Simulation summary

| formula | symmetry | case | method | remark | result | expt. |
|---|---|---|---|---|---|---|
| LiNbO3-type FeGaO3 | R3c | - | r2SCAN+U | - | max. atomic moment 3.93 μB; saturation magnetic polarisation J$_{s}$ 0.00 T; energetic preference for ferromagnetism over the lowest-lying alternative ordering -148 meV per magnetic atom | FeGaO3 (Pc2_1n, Pna21): ordered moment = 4.5 μB (for Fe, Fe2 site); FeGaO3 (orthorhombic Pc2_1n, Pna21): saturation moment per atom = 0.09 μB (ceramic, 5 K, vibrating sample magnetometry) |
| Cs$_{2}$TlSrBr$_{5}$ | P2$_{1}$/m, #11 | - | r²SCAN | - | ρ 4.39 g cm⁻³; decomposition energy ΔE$_{d}$ (compound minus competing phases) 44 meV atom⁻¹; E$_{coh}$ 3.22 eV/atom | - |
| CsPd$_{3}$PbTe$_{2}$ | R$\bar{3}$m, #166 | - | r²SCAN | the magnetic order is undecided | total magnetic moment per atom 0.12 μB/atom | - |
| LaCI | C2/m | - | r2SCAN+rVV10 | - | ρ 5.44 g cm⁻³; E$_{coh}$ 5.57 eV/atom; density of states at the Fermi level 0.32 per eV per atom | - |
| MgMnSe$_{2}$ | Pna2$_{1}$, #33 | - | HSE | - | computed smallest direct band-gap energy E$_{g}$,dir 3.53 eV | - |
| CaNH | Pmmn, #59 | - | r²SCAN | - | ρ 2.62 g cm⁻³; decomposition energy ΔE$_{d}$ (compound minus competing phases) 49 meV atom⁻¹; E$_{coh}$ 3.95 eV/atom | - |
| Li$_{3}$MnSb$_{2}$ | P$\bar{4}$m2, #115 | - | r²SCAN | - | ρ 4.23 g cm⁻³; decomposition energy ΔE$_{d}$ (compound minus competing phases) 48 meV atom⁻¹; E$_{coh}$ 2.71 eV/atom; density of states at the Fermi level 0.17 per eV per atom | - |
| epsilon-Ti2N | P42/mnm | - | r²SCAN | - | volume per atom 12.3 Å^3/atom | volume = 12.37 Å³/atom (diffraction) |
| benitoite-type BaTiGe$_{3}$O$_{9}$ | - | - | r²SCAN | without LO-TO splitting | highest phonon wavenumber at q = 0 (without LO–TO splitting) 934 cm^-1 | - |
| LiBaP | P63/mmc | temperature: 600, doping: 20 | scattering in proportion to the density of states in r2SCAN with spin-orbit coupling | - | Seebeck coefficient at 600 K and an electron concentration of 10²⁰ cm⁻³ with a scattering rate proportional to the density of states -181 μV K⁻¹; thermoelectric power for 10²⁰ holes/cm³ at 600 K in the DOS scattering model 124 μV K⁻¹ | - |
| Tl$_{2}$Sn$_{2}$Te$_{3}$ | R$\bar{3}$m, #166 | - | HSE | - | computed electronic band gap 0.32 eV | - |
| CoOsO$_{4}$ | I$\bar{4}$, #82 | - | GGA-PBE | - | ρ 4.37 g cm⁻³; decomposition energy ΔE$_{d}$ (compound minus competing phases) 163 meV atom⁻¹; E$_{coh}$ 5.15 eV/atom; density of states at the Fermi level 0.33 per eV per atom | - |
| AgCu$_{2}$VTe$_{4}$ | P$\bar{4}$2m, #111 | - | r2SCAN+rVV10 | - | total magnetic moment per atom 0.00 μB/atom | - |
| ThPdGe | P6$_{3}$mc, #186 | - | r²SCAN | - | ρ 10.47 g cm⁻³; E$_{coh}$ 5.64 eV/atom; density of states at the Fermi level 0.144 per eV per atom | - |
| FeGa$_{2}$Te$_{4}$ | I$\bar{4}$, #82 | - | HSE | - | computed smallest direct band-gap energy E$_{g}$,dir 1.84 eV | - |
| ZnTe alloyed with 45% CdTe, co-doped with 10^20.3 cm⁻³ Li and 10^19.5 cm⁻³ S and grown at 1000 °C with an anion share of 0.85 | - | - | r2SCAN | - | log10 p (cm^-3) 20.14; log₁₀(compensating charge density/cm⁻³) 19.1; decimal logarithm of the solubility in atoms per cubic centimetre 20.97; supersaturation (μ − μ$_{sat}$) -0.132 eV | - |
| Fe3Ge | Pm-3m | - | r²SCAN | - | current polarization (j_↑ − j_↓)/(j_↑ + j_↓) 85 %; smallest principal value of the plasma frequency tensor 5.43 eV; ω$_{p}$ (maximum over directions) 5.43 eV; ρ$_{0λ}$ 11.7 10⁻¹⁶ Ω m²; ρλ along the best axis 11.7 10⁻¹⁶ Ω m²; resistivity times electron mean free path along the axis where the product is largest 11.7 10⁻¹⁶ Ω m² | - |
| enstatite (MgSiO$_{3}$) | - | - | r²SCAN | - | ε$_{s}$ 6.9 | static permittivity = 8.23 (enstatite, natural mineral) |
| PdSe2 | Pa-3 | (010) surface, 6.3 Å film | GGA-PBE | - | E$_{surf}$ 0.19 J m⁻² | - |
| Zr$_{2}$TaHfN$_{4}$ | P$\bar{6}$m2, #187 | - | GGA-PBEsol | - | compression modulus 290 GPa | - |
| InGaAlSb3 | Imm2 | - | GGA-PBE | - | volume per atom 32.2 Å^3/atom | - |
| Nb4NiSi | P4/mcc | - | r²SCAN | - | volume per atom 15.9 Å^3/atom | - |
| SrNi3O6 | C2/m | - | r2SCAN+rVV10 | - | ρ 4.97 g cm⁻³; E$_{coh}$ 4.93 eV/atom | - |
| Li$_{2}$MnCl$_{4}$ | Imma, #74 | - | r2SCAN+U | - | heat of formation -1.88 eV/atom | - |